When HgSe (P6$_{3}$/m) is calculated with r2SCAN+rVV10, the colour CIELAB (L*) is 57, the colour CIELAB (a*) is 0.00, the colour CIELAB (b*) is -2 and the colour CIELAB (C*) is 2.
When Mg$_{2}$TiZn$_{3}$ (P4/mmm) is calculated with DFT (r2SCAN), the colour CIELAB (L*) is 82, the colour CIELAB (a*) is 1, the colour CIELAB (b*) is 3 and the colour CIELAB (C*) is 3.
When KHgSbS$_{3}$ (C2/c) is calculated with r2SCAN+rVV10, the field gradient Vzz (K) is 1.47 ×10²¹ V/m², the field gradient's asymmetry (K) is 0.50, the quadrupole coupling size (K) is 2.15 MHz, the highest NQR line (K) is 1.12 MHz, the field gradient Vzz (Sb) is -30.7 ×10²¹ V/m² and the field gradient's asymmetry (Sb) is 0.08.
When a Sb dopant on a Te site in hexagonal GaTe (P6$_{3}$/mmc) (growth conditions most conducive to defect formation) is calculated with r2SCAN+rVV10 with HSE06 band edges, the formation energy with Fermi level at valence band top (charge 0) is 0.75 eV and the formation energy with Fermi level at valence band top (charge -1) is 0.79 eV.
When SrCO3 (Pnma) is measured, the refractive index is 1.61 (at 589 nm). We ran DFT (PBEsol) on post-aragonite SrCO$_{3}$ and found that its lowest optical phonon at the zone centre (negative if imaginary) is -28.49 cm⁻¹, its mean electronic relative permittivity is 3.194 and its long-wavelength refractive index (mean over directions) is 1.787.
When antisite Bi on the Sr sublattice in SrBiO$_{2}$Br (Cmcm) (growth conditions most conducive to defect formation) is calculated with r2SCAN with HSE06 band edges (remark: further charges may be stable), the formation energy with Fermi level in mid gap is -0.42 eV.
We ran hybrid DFT (HSE06) on the orthorhombic FeTe$_{2}$(010) surface (top layer Te, then Fe, from the bulk band edges) and found that its surface ionization energy is 4.78 eV.
When PaUSbN2 (I4mm) is calculated with DFT (r2SCAN), the states at the Fermi level is 0.12 per eV per atom.
In the lab, Ca2GeO4 (Pnma) shows a volume of 14.46 Å³/atom (295 K, diffraction). When Ca$_{2}$GeO$_{4}$ (P$\bar{3}$m1) is calculated with DFT (r2SCAN), the volume is 14.6 Å³ per atom.
When UBrCl$_{2}$ (Cmcm) is calculated with r2SCAN+rVV10, the field gradient Vzz (Br) is -16.5 ×10²¹ V/m², the field gradient's asymmetry (Br) is 0.51, the quadrupole coupling size (Br) is 123 MHz, the highest NQR line (Br) is 64.1 MHz, the field gradient Vzz (Cl) is -4.97 ×10²¹ V/m² and the field gradient's asymmetry (Cl) is 0.45.
We ran DFT (r2SCAN) on BaAuInGe2 (I4mm) (on the lattice of BaAuAlGe2) and found that its resistivity from phonons at 300 K (in the basal plane) is 12.03 μΩ cm, its resistivity from phonons at 300 K (along c) is 24.00 μΩ cm, its electron-phonon coupling constant λ is 0.384 and its electrons' mean free path at 300 K is 11.69 nm.
We ran DFT (r2SCAN) on Cu12As4S13 (I-43m) and found that its states at the Fermi level per eV per atom of its element (Cu 3d) is 0.69, its states at the Fermi level per eV per atom of its element (As 4s) is 0.010, its states at the Fermi level per eV per atom of its element (As 4p) is 0.13 and its states at the Fermi level per eV per atom of its element (S 3p) is 0.59.
When Nb$_{5}$MnRu$_{6}$ (Immm) is calculated with DFT (r2SCAN), the volume is 15.5 Å³ per atom.
We ran r2SCAN+rVV10 on Bi$_{3}$SbSe$_{3}$ (P2$_{1}$/m) and found that its elastic constant (C11) is 37.6 GPa, its elastic constant (C12) is 26.9 GPa, its elastic constant (C13) is 1.6 GPa, its elastic constant (C22) is 82.5 GPa, its elastic constant (C23) is 6.2 GPa and its elastic constant (C33) is 88.9 GPa.
When Nd$_{2}$InGe$_{2}$ (P4/mbm) is calculated with DFT (r2SCAN), the bulk modulus is 68 GPa.
When amorphous Sn72Ga28 oxide is calculated with r2SCAN+rVV10 (remark: a learned potential made the glass; this method failed its lab check; its conductivities tend to be low), the Allen-Feldman thermal conductivity (100 K) is 0.448 W/(m K), the Allen-Feldman thermal conductivity (150 K) is 0.603 W/(m K), the Allen-Feldman thermal conductivity (200 K) is 0.711 W/(m K), the Allen-Feldman thermal conductivity (250 K) is 0.787 W/(m K), the Allen-Feldman thermal conductivity (400 K) is 0.906 W/(m K) and the Allen-Feldman thermal conductivity (500 K) is 0.942 W/(m K).
When Sc3NiPt2 (P4/mmm) is calculated with DFT (r2SCAN), the colour CIELAB (L*) is 72, the colour CIELAB (a*) is 6, the colour CIELAB (b*) is 21 and the colour CIELAB (C*) is 22.
When LaNiB$_{3}$O$_{7}$ (Cmme) is calculated with r2SCAN+U, the field gradient Vzz (La) is -17.0 ×10²¹ V/m², the field gradient's asymmetry (La) is 0.92, the quadrupole coupling size (La) is 84.6 MHz, the highest NQR line (La) is 16.5 MHz, the field gradient Vzz (Ni) is -7.19 ×10²¹ V/m² and the field gradient's asymmetry (Ni) is 0.01.
We ran r2SCAN+rVV10 on Cs3LaTm2Se6 (C2/m) and found that its electron effective mass is 0.50 electron masses.
We ran DFT (r2SCAN) on ordered ScIn$_{0.75}$Ga$_{0.25}$ (P4/mmm) and found that its unscreened plasma energy of free electrons is 3.64 eV, its least unscreened plasma energy over polarisations is 3.21 eV, its lowest plasmon is 13.27 eV, its sunlight absorbed by an opaque piece is 47 %, its daylight through a 10 nm film is 25 % and its width of hyperbolic range is 0.00 eV.
When Fe$_{2}$Pt$_{2}$PdNi$_{2}$ (C2/m) is calculated with PET-OMat-S (machine-learned potential) (remark: without LO-TO splitting), the highest zone-center phonon is 248 cm⁻¹.
We ran r2SCAN+U on the (011) face of Ag$_{2}$VO(P$_{2}$O$_{7}$) (P2$_{1}$/c) (top layer Ag (out of Ag$_{2}$O), then half a plane of O, half a plane of O, AgO (out of Ag$_{2}$O) and O) and found that its filled surface states above valence top is 0.13 eV and its tensile surface stress averaged over directions is 0.1 N/m.
We ran DFT (r2SCAN) on Sc$_{3}$Hf$_{2}$TiN$_{6}$ (C2/m) and found that its states at the Fermi level per eV per atom of its element (Sc 3d) is 0.27, its states at the Fermi level per eV per atom of its element (Hf 5d) is 0.30, its states at the Fermi level per eV per atom of its element (Ti 3d) is 1.23 and its states at the Fermi level per eV per atom of its element (N 2p) is 0.082.
We ran DFT (PBEsol) on Li3Ga (Fm-3m) (-1.2% biaxial strain in the (110) plane) and found that its lowest optical phonon at the zone centre (negative if imaginary) is 208.6 cm⁻¹.
We ran DFT (r2SCAN) on Zr$_{3}$SnN (Cmcm) and found that its mean Bader charge (Zr) is 1.23 e, its mean Bader charge (Sn) is -1.72 e and its mean Bader charge (N) is -1.97 e.
When Cs4BaPu3O12 (R-3) is calculated with r2SCAN+U, the electrons per atom (filled shells, Pu 5f) is 4.8, the band centre from the valence band top (filled shells, Pu 5f) is -2.03 eV, the electrons per atom (filled shells, O 2p) is 4.6 and the band centre from the valence band top (filled shells, O 2p) is -2.44 eV.
We ran DFT (r2SCAN) on Hf$_{3}$Si$_{2}$ (P4/mbm) (at T = 600 K) and found that its frequency below which heat is carried (50%) is 80 cm-1 and its frequency below which heat is carried (90%) is 121 cm-1.
We ran DFT (r2SCAN) on NaYSiO$_{4}$ (Pnma) and found that its mean Bader basin volume (Na) is 8.3 Å³, its mean Bader basin volume (Y) is 12.9 Å³, its mean Bader basin volume (Si) is 2.8 Å³ and its mean Bader basin volume (O) is 16.9 Å³.
When C$_{5}$H$_{12}$MgN$_{2}$O$_{9}$ (P$\bar{1}$) is calculated with r2SCAN+rVV10, the electron mass (at 19° from c) is 6.2 m_e and the electron mass (at 30° from the normal to the bc plane) is 19 m_e.
When Ca$_{2}$GeS$_{4}$ (Ama2) is calculated with DFT (r2SCAN) (remark: has imaginary modes), the most imaginary phonon frequency is -38 cm-1, the highest phonon frequency is 423 cm-1 and the highest longitudinal phonon frequency at gamma is 423 cm-1.
When BaNiGa$_{2}$ (Cmcm) is calculated with DFT (r2SCAN), the elastic constant (C44) is 24.0 GPa, the elastic constant (C55) is 48.3 GPa and the elastic constant (C66) is 17.4 GPa.
We ran DFT (r2SCAN) on Hf$_{2}$VAuN (P4/mmm) and found that its Neel temperature is 513 K, its mean field temperature is 888 K, its Curie Weiss temperature is -515 K, its magnon bandwidth is 290 meV, its fastest magnon speed is 110 km/s and its slowest magnon speed is 45 km/s.